Computed values

## C in Fd-3m, Al on C's site next to Ge on C's site
DFT-HSE06 results
remark: shallow levels aren't counted
highest stable charge: 1 e
lowest stable charge: -1 e

## Sr2Al7Sn in P-4m2
DFT-r2SCAN results
plasma frequency: 4.66 eV
rms Fermi velocity: 9.08 ×10⁵ m/s
resistivity times mean free path: 22.8 ×10⁻¹⁶ Ω m²
lowest plasma frequency: 1.90 eV
highest plasma frequency: 5.55 eV
resistivity times mean free path along best axis: 16.6 ×10⁻¹⁶ Ω m²

## reedmergnerite (NaSi3BO8)
DFT-PBEsol results
volume: 11.5 Å³ per atom
experiment: volume = 11.33 Å³/atom (diffraction)

## cubic SrF2(111) on top of cubic ZnSe(111)A, lattice match 2
r²SCAN+rVV10 results
work of separation: 0.637 J/m²
shortest distance across: 2.17 Å
interface dipole: -0.947 eV

## Cs3Mg2Cl7 in I4/mmm, valence-band holes
HSE06 + spin-orbit coupling results
remark: The holes are so heavy that they may hop rather than move in bands, which the calculation assumes
Seebeck coefficient at 300 K (doping 1e+18 per cm³): 780 μV/K
Seebeck coefficient at 300 K (doping 1e+19 per cm³): 581 μV/K
Seebeck coefficient at 300 K (doping 1e+20 per cm³): 383 μV/K
Seebeck coefficient at 300 K (doping 1e+21 per cm³): 181 μV/K

## Ca3Al2N4 in P2_1/c, (001) facet, N termination above Ca, from the bulk band edges
DFT-r2SCAN results
surface ionization energy: 3.50 eV

## W2NiRh in Pmm2
DFT-r2SCAN results
energy of formation: -0.02 eV per atom

## Ca2TiO4 in Fddd, electrons in the conduction band
HSE06 + spin-orbit coupling results
Seebeck coefficient at 900 K (doping 1e+18 per cm³): -574 μV/K
Seebeck coefficient at 900 K (doping 1e+19 per cm³): -377 μV/K
Seebeck coefficient at 900 K (doping 1e+20 per cm³): -190 μV/K
Seebeck coefficient at 900 K (doping 1e+21 per cm³): -59 μV/K

## MnRhCoZn in F-43m, (110) facet, 8.2 Å thick layer
GAM results
remark: doubtful
work function: 4.36 eV

## YClBr2 in C2/m, +2.25% biaxial strain in the (001) plane
rVV10 results
volume: 34.5 Å³ per atom

## NaFe4Mo5O20 in P-1
r²SCAN+U results
mean electron mass: 11.00 electron masses

## KNaOsBr6 in P-31c
r²SCAN+rVV10 results
net moment: 0.00 μB per atom

## Ti2CSb in P6_3/mmc
mBEEF results
energy of formation: -0.77 eV per atom

## AlGaWO6 in P-31c
PET-OMat-S+D3(BJ) (machine-learned potential) results
elastic constant C44: 111.3 GPa
Poisson's ratio (Hill average): 0.274
longitudinal speed of sound in a polycrystal: 7.017 km/s
transverse speed of sound in a polycrystal: 3.915 km/s
elastic Debye temperature: 599.7 K

## AgTiF5 in Immm
DFT-r2SCAN results
remark: has imaginary modes; without LO-TO splitting
top optical phonon: 620 cm⁻¹

## CoMn2Te4 in Fd-3m
r²SCAN + spin-orbit coupling results
spin magnetisation: 0.34 T

## Mn2Co2GeSi in Pmc2_1
DFT-r2SCAN results
plasma frequency: 2.82 eV
rms Fermi velocity: 5.08 ×10⁵ m/s
resistivity times mean free path: 35.4 ×10⁻¹⁶ Ω m²
lowest plasma frequency: 2.62 eV
highest plasma frequency: 3.00 eV
resistivity times mean free path along best axis: 30.0 ×10⁻¹⁶ Ω m²

## Pd3Ga7 in Im-3m, neutral palladium vacancy defect (VPd), palladium chemical potential at its upper limit
DFT-r2SCAN results
defect formation energy: 2.04 eV

## Cd5ZnS2Te4 in Cm, biaxially strained by +3% in the (001) plane
BEEF-vdW results
computed smallest direct gap: 0.455 eV

## Ag2Ti4O9 in C2/m, Co on Ti's site, site 4i at 0.3 0 0.61, in equilibrium with the phases into which the crystal would decompose
r²SCAN with HSE06 band edges results
formation energy with Fermi level in mid gap: 0.07 eV

## K2SiN2 in Ibam
DFT-r2SCAN results
volume: 16.4 Å³ per atom

## PbS2 in I4/mcm, holes
r²SCAN + spin-orbit coupling results
remark: The undoped crystal's own electrons and holes change the coefficient by 10 μV/K or more up to 10¹⁸ per cm³ at 300 K, up to 10¹⁹ at 600 K and up to 10¹⁹ at 900 K, and the second set's often at heavier doping and lower temperature too. Those values, of which some even have their sign reversed, hang on the gap, and on giving electrons and holes the same relaxation time. r2SCAN usually makes a gap too narrow. HSE06 gives these bands a gap of 0.25 eV
highest power factor over relaxation time (with a coefficient of at least 100 microvolt per K, 300 K): 1.5 ×10¹⁰ W/(m K² s)

## Mo2Si in I4/mcm
HSE03 results
lowest optical phonon at the zone centre (negative if imaginary): 136.6 cm⁻¹

## MgCdZnSe3 in Imm2
RS-DDH results
computed band gap: 2.51 eV

## Rb3Bi3SnS8 in R-3m
r²SCAN+rVV10 shifted to the HSE06 gap results
refractive index at 589 nm (across c): 2.92
refractive index at 589 nm (along c): 2.56

## Sr3Mg2Zn7 in R-3m
DFT-r2SCAN results
states at the Fermi level per eV per atom of its element (Sr 4d): 0.77
states at the Fermi level per eV per atom of its element (Zn 3d): 0.006

## Ca6Cu2Sn7 in C2/m
DFT-r2SCAN results
elastic constant (C11): 82.7 GPa
elastic constant (C12): 31.6 GPa
elastic constant (C13): 29.4 GPa
elastic constant (C22): 81.5 GPa
elastic constant (C23): 26.7 GPa
elastic constant (C33): 97.9 GPa

## ordered ZrSe0.5S1.5 in Pmn2_1
r²SCAN+rVV10 results
mean Bader charge (Zr): 2.15 e
mean Bader charge (Se): -0.99 e
mean Bader charge (S): -1.11 e

## Bi4SiSe7 in P-3m1, valence-band holes
r²SCAN + spin-orbit coupling results
remark: The undoped crystal's own electrons and holes change the coefficient by 10 μV/K or more up to 10¹⁹ per cm³ at 300 K, up to 10²⁰ at 600 K and up to 10²¹ at 900 K, and the second set's often at heavier doping and lower temperature too. Those values, of which some even have their sign reversed, hang on the gap, and on giving electrons and holes the same relaxation time. r2SCAN usually makes a gap too narrow. HSE06 gives these bands a gap of 0.22 eV
Seebeck coefficient at 300 K (doping 1e+19 per cm³): 346 μV/K
Seebeck coefficient at 300 K (doping 1e+20 per cm³): 214 μV/K

## HfRuIrIn in F-43m
PBEsol + spin-orbit coupling results
plasma energy: 1.7 eV
root mean square Fermi speed: 0.41 ×10⁶ m/s
states of both spins at Fermi level: 0.11 per eV per atom
electron phonon coupling lambda: 0.04
transport electron phonon coupling: 0.04
phonon energy below which half of the transport coupling lies: 16 meV

## Co2UN2 in Cmcm
DFT-r2SCAN results
density: 10.18 g/cm³
energy above competing phases: 146 meV/atom
cohesive energy: 5.69 eV/atom
states at Fermi level: 0.59 per eV per atom

## Sr2LaGaO5 in Fmmm
DFT-r2SCAN results
bulk modulus: 107 GPa